When KSi₂O₃N (space group P6₃22) is calculated with r2SCAN shifted to the HSE06 gap, the refractive index at long wavelengths is 1.62, the electronic permittivity is 2.61, the refractive index at 589 nm is 1.63, the birefringence at long wavelengths is 0.054, the birefringence at 589 nm is 0.059 and the Abbe number is 63.
We ran r2SCAN+rVV10 shifted to the HSE06 gap on C₁₀H₉N₃OS (space group P-1) and found that its refractive index at long wavelengths is 1.87, its electronic permittivity is 3.51, its refractive index at 589 nm is 1.95, its birefringence at long wavelengths is 0.543, its birefringence at 589 nm is 0.641 and its Abbe number is 14.
When Hf₁₅SiO₃₂ (space group P1) is calculated with r2SCAN shifted to the HSE06 gap, the refractive index at long wavelengths is 2.06, the electronic permittivity is 4.24, the refractive index at 589 nm is 2.09, the birefringence at long wavelengths is 0.057, the birefringence at 589 nm is 0.060 and the Abbe number is 51.
When AgCr(SO₄)₂ (space group C2/m) is calculated with r2SCAN+U shifted to the HSE06 gap, the refractive index at long wavelengths is 1.75, the electronic permittivity is 3.08, the refractive index at 589 nm is 1.78, the birefringence at long wavelengths is 0.035, the birefringence at 589 nm is 0.044 and the Abbe number is 35.
We ran r2SCAN+rVV10 shifted to the HSE06 gap on Cs2RbAgCl4 (space group Cmcm) and found that its refractive index at long wavelengths is 1.63, its electronic permittivity is 2.66, its refractive index at 589 nm is 1.65, its birefringence at long wavelengths is 0.021, its birefringence at 589 nm is 0.025 and its Abbe number is 40.
When C₁₆H₂₀CuN₄O₆ (space group P-1) is calculated with r2SCAN+rVV10 shifted to the HSE06 gap, the refractive index at long wavelengths is 1.72, the electronic permittivity is 2.96, the refractive index at 589 nm is 1.76, the birefringence at long wavelengths is 0.301, the birefringence at 589 nm is 0.342 and the Abbe number is 27.
When rubidium manganese bromide (space group P6₃cm) is calculated with r2SCAN+U+rVV10 shifted to the HSE06 gap, the refractive index at long wavelengths is 1.82, the electronic permittivity is 3.32, the refractive index at 589 nm is 1.86, the birefringence at long wavelengths is 0.021, the birefringence at 589 nm is 0.022 and the Abbe number is 30.
When CsFeH3CP2O10 (space group P21/c) is calculated with r2SCAN+U+rVV10 shifted to the HSE06 gap, the refractive index at long wavelengths is 1.63, the electronic permittivity is 2.65, the refractive index at 589 nm is 1.65, the birefringence at long wavelengths is 0.082, the birefringence at 589 nm is 0.088 and the Abbe number is 34.
We ran r2SCAN shifted to the HSE06 gap on Na₄In₃GaS₈ (space group R-3m) and found that its refractive index at long wavelengths is 2.36, its electronic permittivity is 5.56, its refractive index at 589 nm is 2.48, its birefringence at long wavelengths is 0.111, its birefringence at 589 nm is 0.136 and its onset of direct absorption at 1 per μm is 3.15 eV.
When bismuth selenobromide (space group Pnma) is calculated with r2SCAN+rVV10 shifted to the HSE06 gap, the refractive index at long wavelengths is 2.92, the electronic permittivity is 8.52, the refractive index at 589 nm is 3.29, the birefringence at long wavelengths is 0.235, the birefringence at 589 nm is 0.314 and the onset of direct absorption at 1 per μm is 2.40 eV.
When BaGaB₄O₈(OH)·H₂O (space group P-1) is calculated with r2SCAN shifted to the HSE06 gap, the refractive index at long wavelengths is 1.60, the electronic permittivity is 2.56, the refractive index at 589 nm is 1.61, the birefringence at long wavelengths is 0.062, the birefringence at 589 nm is 0.064 and the Abbe number is 75.
When Al8Ta6O27F (space group P1) is calculated with r2SCAN shifted to the HSE06 gap, the refractive index at long wavelengths is 2.13, the electronic permittivity is 4.54, the refractive index at 589 nm is 1.82, the birefringence at long wavelengths is 0.070, the birefringence at 589 nm is 0.093 and the onset of direct absorption at 1 per μm is 1.41 eV.
When ZrTaO4 (space group I41md) is calculated with r2SCAN shifted to the HSE06 gap, the refractive index at long wavelengths is 4.24, the electronic permittivity is 18.0, the refractive index at 589 nm is 1.09, the birefringence at long wavelengths is 1.222, the birefringence at 589 nm is 0.638 and the onset of direct absorption at 1 per μm is 0.83 eV.
We ran r2SCAN shifted to the HSE06 gap on zinc-blende beryllium polonide (space group F-43m) and found that its refractive index at long wavelengths is 2.86, its electronic permittivity is 8.19, its refractive index at 589 nm is 3.14, its onset of direct absorption at 1 per μm is 2.50 eV, its calculated onset above band gap is 0.26 eV and its onset of direct absorption at 10 per μm is 3.28 eV.
We ran r2SCAN+U shifted to the HSE06 gap on BaEr₂NiO₅ (space group Immm) and found that its refractive index at long wavelengths is 2.01, its electronic permittivity is 4.06, its refractive index at 589 nm is 2.05, its birefringence at long wavelengths is 0.031, its birefringence at 589 nm is 0.035 and its Abbe number is 37.
When Ag5CrCl8 (space group Cmmm) is calculated with r2SCAN+U shifted to the HSE06 gap, the refractive index at long wavelengths is 1.95, the electronic permittivity is 3.79, the refractive index at 589 nm is 2.00, the birefringence at long wavelengths is 0.031, the birefringence at 589 nm is 0.035 and the onset of direct absorption at 1 per μm is 3.04 eV.
We ran r2SCAN+rVV10 shifted to the HSE06 gap on vanadium oxytrifluoride (space group Pca2₁) and found that its refractive index at long wavelengths is 1.72, its electronic permittivity is 2.95, its refractive index at 589 nm is 1.75, its birefringence at long wavelengths is 0.276, its birefringence at 589 nm is 0.294 and its Abbe number is 32.
We ran r2SCAN shifted to the HSE06 gap on Sr₂PtN₂ (space group I4/mmm) and found that its refractive index at long wavelengths is 2.84, its electronic permittivity is 8.08, its refractive index at 589 nm is 4.24, its birefringence at long wavelengths is 0.992 and its birefringence at 589 nm is 2.749.
When Na₂PbF₄ (space group Fd-3m) is calculated with r2SCAN shifted to the HSE06 gap, the refractive index at long wavelengths is 1.58, the electronic permittivity is 2.50, the refractive index at 589 nm is 1.61, the Abbe number is 29, the onset of direct absorption at 1 per μm is 5.48 eV and the calculated onset above band gap is 0.02 eV.
When NaInSi2O6 (C2/c) is measured, the refractive index is 1.693 (at 589 nm, petrographic microscope). We ran r2SCAN shifted to the HSE06 gap on NaInSi₂O₆ (space group C2/c) and found that its refractive index at long wavelengths is 1.66, its electronic permittivity is 2.74, its refractive index at 589 nm is 1.67, its birefringence at long wavelengths is 0.005, its birefringence at 589 nm is 0.005 and its Abbe number is 66.
We ran r2SCAN+rVV10 shifted to the HSE06 gap on Li₄CuAt₅ (space group R3m) and found that its refractive index at long wavelengths is 1.99, its electronic permittivity is 3.98, its refractive index at 589 nm is 2.09, its birefringence at long wavelengths is 0.035, its birefringence at 589 nm is 0.081 and its onset of direct absorption at 1 per μm is 2.49 eV.
We ran r2SCAN+rVV10 shifted to the HSE06 gap on MgAl₂Te₄ (space group I-42m) and found that its refractive index at long wavelengths is 2.57, its electronic permittivity is 6.59, its refractive index at 589 nm is 2.79, its birefringence at long wavelengths is 0.015, its birefringence at 589 nm is 0.028 and its onset of direct absorption at 1 per μm is 2.43 eV.
We ran r2SCAN+rVV10 shifted to the HSE06 gap on C5H8O5Zn (space group P21/c) and found that its refractive index at long wavelengths is 1.61, its electronic permittivity is 2.58, its refractive index at 589 nm is 1.62, its birefringence at long wavelengths is 0.113, its birefringence at 589 nm is 0.119 and its Abbe number is 61.
When Li₃InH₆ (space group P2₁/c) is calculated with r2SCAN shifted to the HSE06 gap, the refractive index at long wavelengths is 2.02, the electronic permittivity is 4.07, the refractive index at 589 nm is 2.09, the birefringence at long wavelengths is 0.058, the birefringence at 589 nm is 0.068 and the Abbe number is 19.